| crystal | symmetry | system | experimental value | functional | volume per atom [Å3/atom] |
|---|---|---|---|---|---|
| hcp rhodium | P6_3/mmc | at 8 GPa | Rh (Fm-3m) at ambient pressure: volume 13.75 Å³/atom (diffraction) | r2SCAN | 13.4 |